DFT results

double perovskite Cs2AgInF6 (space group Fm-3m), (110) surface, 9.6 Å film / DFT (PBEsol) / γ_surf 0.3 J m⁻²
ordered BiIn0.5Al0.5Se3 (space group P3m1, #156) / HSE06 with spin-orbit coupling / offset of the smallest direct gap above the band gap from the HSE06 hybrid functional with spin-orbit interaction 0.10 eV / valley splitting energy at the top of the valence band with the HSE06 hybrid functional 0.000 meV
K2Lu2Pb2F (space group I4/mmm) / r2SCAN meta-GGA / calculated density 6.56 g/cc / crystal binding energy relative to isolated atoms 3.47 eV atom⁻¹ / electronic DOS g(E_F) 0.29 per eV per atom
Y5Fe2O12 (space group C2) / r²SCAN+U / mean atomic volume 13 Å³ per atom
C15 LaPt2 (space group Fd-3m, #227) / PET-OMAD-S (machine-learned potential) / mean atomic volume 20 Å³ per atom [experiment: volume 19.43 Å³/atom (diffraction)]
MgZn2Se3 (magnesium zinc selenide) (space group I-4m2, #119) / DFT (PBEsol) / unit-cell edge length a 4.048 Å / cell length c 17.29 Å / calculated density 4.595 g/cc / average nearest-neighbor distance ⟨d_NN⟩ 2.469 Å
ilmenite nickel titanium trioxide / DFT (PBE) / maximum magnetic moment on an individual atom 1.50 Bohr magnetons / saturation magnetization 0.00 T / energy gain of the FM state over the most stable alternative spin configuration -12 meV per magnetic atom [experiment: ordered moment 2.2 μB (trigonal, for Ni, 4.2 K), saturation moment per atom 0.446 μB (in a saturating field, 1.5 K, pulsed-field magnetisation)]
Ti3W3Al2 (space group R32) / DFT (PBE) / mean atomic volume 16 Å³ per atom
SSeW, sheet, bilayer, parallel stacking, Se over S / LDA+SOC / calculated lowest direct bandgap 0.931 eV
ordered ScGe0.25Si0.75 (space group Pmm2, #25) / DFT (PBEsol) / ΔH_f -0.9 eV atom⁻¹
BiTeCl (space group P63mc) / r²SCAN+rVV10 / calculated density 6.23 g/cc / ΔE vs. competing phases -27 meV atom⁻¹ / crystal binding energy relative to isolated atoms 2.84 eV atom⁻¹
PbGeSi2O8 (space group C2) / HSE06@PBE / calculated energy gap 3.7 eV
fluorite-type Ga2Pt / PET-OMAD-S (machine-learned potential) / bulk elastic modulus 124 GPa
Al (space group Fm-3m), +2% uniaxial strain along [001], other dimensions held / r2SCAN meta-GGA / DOS near E_F (about ±0.2 eV) 0.369 states/eV per atom / average v_F 15.01 10⁵ m/s / unscreened plasma energy averaged over polarisation directions 12.35 eV / ħω_p,ab 12.26 eV / ω_p ∥ c 12.53 eV / mean ρ_0 × λ over crystal directions 5.358 10⁻¹⁶ Ω m² [experiment: unstrained Al (Fm-3m): plasma energy 12.5 eV (Drude fit to optical data), plasma energy 15.3 eV (Drude fit to optical data), product of resistivity and mean free path 7.6 10⁻¹⁶ Ω m² (single crystal, by Fuchs' model, residual resistivity against thickness); unstrained Al (fcc, Fm-3m): plasma energy 14.75 eV (optical)]
CaCd2Sb2 (calcium cadmium antimonide) (space group P-3m1, #164) / DFT (PBE) / mean atomic volume 29 Å³ per atom [experiment: volume 28.44 Å³/atom (diffraction)]
SrMnO3 (space group P63mc) / r²SCAN+U / calculated energy gap 2.8 eV [experiment: SrMnO3 (4H hexagonal perovskite, P63/mmc): band gap 2.5 eV (film, UV-Vis transmission)]